ZrSnGe<sub>2</sub> (Cmcm) was studied in r²SCAN, where its formation enthalpy equals -0.4 eV per atom.
Within r²SCAN, Sc<sub>3</sub>AuGe<sub>3</sub> (C2/m) is found to have an average interband ε₂ between 800 and 2500 nm of 33.
In3O3N (R-3m) (at 300 K) was studied in r²SCAN, where its Λ<sub>median</sub> of heat-carrying phonons equals 220 nm, its κ-weighted median phonon speed equals 2.9 km s⁻¹ and its median τ of heat-carrying phonons equals 65 ps.
CsCu<sub>2</sub>I<sub>3</sub> (Cmcm) was studied in r²SCAN+rVV10, where its Cs 5p orbital occupancy per atom equals 6.0, its occupied Cs 5p band center relative to the valence band maximum equals -8.84 eV, its Cu 3d orbital occupancy per atom equals 9.9, its occupied Cu 3d band center relative to the valence band maximum equals -1.66 eV, its I 5p orbital occupancy per atom equals 5.5 and its occupied I 5p band center relative to the valence band maximum equals -3.14 eV.
Al4SiC4 (P63mc) was studied in HSE06, where its theoretical energy band gap equals 1.9 eV. Experimentally, it has a band gap of 2.5 eV (hexagonal wurtzite-type Al4SiC4, phase modulated spectroscopic ellipsometry).
Within r²SCAN, YPtGa2Al4 (P4/mmm) is found to have a plasma energy ħω_p of 4.41 eV, an rms band velocity at the Fermi level of 8.58 ×10⁵ m/s, a ρ<sub>0λ</sub> product of 23.0 ×10⁻¹⁶ Ω m², a lowest Drude plasma frequency of 4.20 eV, a Drude plasma energy (maximum over directions) of 4.52 eV and a ρ<sub>0λ</sub> along the best axis of 22.9 ×10⁻¹⁶ Ω m².
V<sub>4</sub>Ge<sub>2</sub>C (Pbam) was studied in r²SCAN, where its compression modulus equals 187 GPa.
MoTe2 (P-62c) was studied in r²SCAN+D4, where its interlayer slip barrier per unit area equals 0.25 meV Å⁻² and its interlayer sliding barrier (at the harder gap if there are two) equals 0.25 meV Å⁻².